crystal, space group, case, functional, remark, result, expt.
PdPt7Si2, I4/mmm, -, DFT-r2SCAN, -, states at Fermi level with spin-orbit coupling 0.46 per eV per atom, -
copper vanadium selenide (110)/rhombohedral molybdenum disulfide (0001) stack, -, -, r²SCAN+rVV10, -, work of separation 0.431 J/m²; shortest distance across 2.19 Å; interface dipole 0.0711 eV, -
Pb2CuZnO4, P4/mmm, -, SevenNet-l3i5 (machine-learned potential), -, lowest optical phonon at the zone centre (negative if imaginary) -117.0 cm⁻¹, -
Ca2La2Rh, P4/mmm, -, DFT-r2SCAN, -, permittivity at 633 nm (ε1) -6.4; permittivity at 633 nm (ε2) 15, -
NaLi6Cu6, Immm, -, "r²SCAN, for the best-conducting or the mean polarisation", -, energy of the lowest plasmon for the best-conducting or the mean polarisation 8.17 eV, -
PtCuAl3, P21/m, -, DFT-r2SCAN, -, elastic constant (C44) 54.2 GPa; elastic constant (C55) 55.0 GPa; elastic constant (C66) 42.8 GPa; elastic constant (C15) 3.0 GPa; elastic constant (C25) 11.6 GPa; elastic constant (C35) -6.4 GPa, -
iron platinum (001)/potassium magnesium fluoride (100) Schottky contact, -, -, r²SCAN+rVV10 with HSE06 band edges, this method failed a lab check: a barrier's change between two metals on one substrate, electron barrier 2.92 eV; hole barrier 6.88 eV, -
wurtzite AlN, P63mc, C on N's site next to Zr on Al's site, DFT-r2SCAN, at or just beyond a band edge in HSE06, transition level above valence band (-1/-2) 5.31 eV, -
CsBiSnSe4, P21/m, -, r²SCAN+rVV10, -, mean Bader charge (Cs) 0.82 e; mean Bader charge (Bi) 1.19 e; mean Bader charge (Sn) 1.26 e; mean Bader charge (Se) -0.82 e, -
K4Er3TmTe8, R-3m, -, r²SCAN+rVV10 shifted to the HSE06 gap, 4f levels left out, calculated onset above band gap 1.03 eV; onset of direct absorption at 10 per μm 3.02 eV; direct absorption at 589 nm 0.00 per μm; efficiency of an ideal solar cell 0.5 μm thick by direct absorption 3.1 %, -
C15 NbCr2, Fd-3m, "ε_[001] = +1.6%, uniaxial", PET-OMat-S (machine-learned potential), -, volume 14 Å³ per atom, unstrained NbCr2 (Fd-3m): volume = 14.13 Å³/atom (diffraction)
LaNi5Si3, Cmcm, -, DFT-r2SCAN, -, mean Bader basin volume (La) 20.6 Å³; mean Bader basin volume (Ni) 12.9 Å³; mean Bader basin volume (Si) 13.4 Å³, -
ZrWMoS6, Cm, "2D form, layer count 1", HSE06+D3, -, cleavage energy 0.3 J/m², -
rhombohedral CuScO2, -, "neutral vacant O site, at the O-rich extreme", DFT-r2SCAN, -, unrelaxed formation energy 6.17 eV; change of net moment 0.0 μB, -
Fe2Pt, I41/amd, -, r²SCAN+DMFT at 600 K with a fixed double counting, -, "magnetic ions' share of the states at the poorer edge of the gap by DMFT, taken as 0 if there is no gap or a wide band sets it 0.00 %; mean lasting moment of the Fe atoms by DMFT 2.13 μB", -
beta-ThCl4, -, vacant Cl site, r²SCAN+rVV10 with HSE06 band edges, further charges may be stable, zero phonon line (hole capture at charge 0) 4.09 eV; relaxation energy (hole capture at charge 0) 0.84 eV; mean phonon energy (hole capture at charge 0) 31 meV; lower bound on the Huang Rhys factor (hole capture at charge 0) 27.2; classical barrier to nonradiative capture (hole capture at charge 0) 3.15 eV; emission peak if radiative (hole capture at charge 0) 3.25 eV, -
Sr2HFCl2, P-4m2, -, AM05, -, mean electronic relative permittivity 3.255; long-wavelength refractive index (mean over directions) 1.804; birefringence (extraordinary less ordinary index) 0.005, -
Ba2CaPd4Bi3, P-4m2, -, r²SCAN+rVV10, -, mean interband ε2 from 800 to 2500 nm 24, -
Ba4PdO6, R-3c, -, DFT-r2SCAN, -, isochoric specific heat at 298 K 0.317 J/(g K), -
Ir2ZnB2, I4/mmm, "(001) surface, ending in Zn over Ir", DFT-r2SCAN, -, work function 3.0 eV, -
Hf2AlB6, P6/mmm, -, DFT-r2SCAN, -, interband ε2 (0.5 eV) 7.7; interband ε2 (0.75 eV) 10; interband ε2 (1 eV) 16; interband ε2 (1.25 eV) 16; interband ε2 (1.5 eV) 18; interband ε2 (2 eV) 18, -
Cu2AuGaS4, I-42m, -, DFT-r2SCAN, -, elastic constant (C11) 91.6 GPa; elastic constant (C12) 86.8 GPa; elastic constant (C13) 76.7 GPa; elastic constant (C33) 101 GPa; elastic constant (C44) 25.4 GPa; elastic constant (C66) 38.4 GPa, -
monoclinic HfO2, -, interstitial H atom next to the O self-interstitial, DFT-HSE06, -, transition level above valence band (+1/-1) 2.05 eV; transition level below conduction band (+1/-1) 3.64 eV; transition level above valence band (-1/-3) 4.65 eV; transition level below conduction band (-1/-3) 1.03 eV, -
Ba2Pd3Ag, R-3m, -, DFT-r2SCAN, -, absorption of a small sphere in water (400 to 700 nm) 16 μm²/μm³; absorption of a small sphere in water (700 to 1350 nm) 6.4 μm²/μm³, -